With r2SCAN+rVV10, we obtain for Rb2OsBr2Cl4 in Fmmm a cell volume per atom of 28.0 Å3/atom.

Calculations on Ba4AuN in Cmcm with r2SCAN yield a cell volume per atom of 42.1 Å3/atom.

Calculations on BaLaThSc2Si2S in P4/nmm with r2SCAN yield a cell volume per atom of 27.0 Å3/atom.

With OFR2, we obtain for YScCd in I4mm a cell volume per atom of 25.1 Å3/atom.

Calculations on CsNdF4 in P4/mmm with r2SCAN yield a cell volume per atom of 18.9 Å3/atom.

With r2SCAN, we obtain for olivine Mg2SiO4 a cell volume per atom of 10.3 Å3/atom. Measurements on it find a volume of 10.31 Å³/atom (77 K, diffraction).

With r2SCAN, we obtain for TaMoFe4 in P-3m1 a cell volume per atom of 13.2 Å3/atom.

Calculations on TaRh in P4/mmm with BEEF-vdW yield a cell volume per atom of 16.0 Å3/atom.

Calculations on PtZrSe3Te in Pm with r2SCAN+rVV10 yield a cell volume per atom of 24.4 Å3/atom.

Calculations on HfZrSbN in P-6m2 with LAK yield a cell volume per atom of 17.6 Å3/atom.

With r2SCAN, we obtain for Ba3SiS4O in R3m (at 1 GPa) a cell volume per atom of 27.4 Å3/atom.

With HSEsol, we obtain for Pt2Au3 in R-3m (biaxially strained by +2% in the (0001) plane) a cell volume per atom of 16.3 Å3/atom.

With r2SCAN, we obtain for SrGaPO in P63mc a cell volume per atom of 19.6 Å3/atom.

Calculations on TiSn3O5 in P21/c with r2SCAN+rVV10 yield a cell volume per atom of 15.4 Å3/atom.

Calculations on CaAgZn2Al2 in P-3m1 with r2SCAN yield a cell volume per atom of 19.1 Å3/atom.

Calculations on HfV5 in P-3m1 with BEEF-vdW yield a cell volume per atom of 14.9 Å3/atom.

With r2SCAN+rVV10, we obtain for BaAg2Te2 in Pnma a cell volume per atom of 29.8 Å3/atom.

Calculations on LiAl(SO4)2 in C2/m with r2SCAN yield a cell volume per atom of 10.8 Å3/atom.

Calculations on Ce3Pd3Bi4 in I-43d with PBE+D3 yield a cell volume per atom of 24.4 Å3/atom.

With r2SCAN, we obtain for TaMnFeSi in F-43m a cell volume per atom of 12.2 Å3/atom.

With r2SCAN, we obtain for Ag2Pt3Se8 in C2/m a cell volume per atom of 22.9 Å3/atom.

Calculations on C4H8N10O6 in P-1 with r2SCAN+rVV10 yield a cell volume per atom of 9.5 Å3/atom. Experiment gives C4H8N10O6 (P-1) a volume of 9.88 Å³/atom (150 K, diffraction).

Calculations on HfCoRhAl in F-43m with r2SCAN yield a cell volume per atom of 14.7 Å3/atom.

With r2SCAN, we obtain for PtTi4N3 in P-6m2 a cell volume per atom of 11.1 Å3/atom.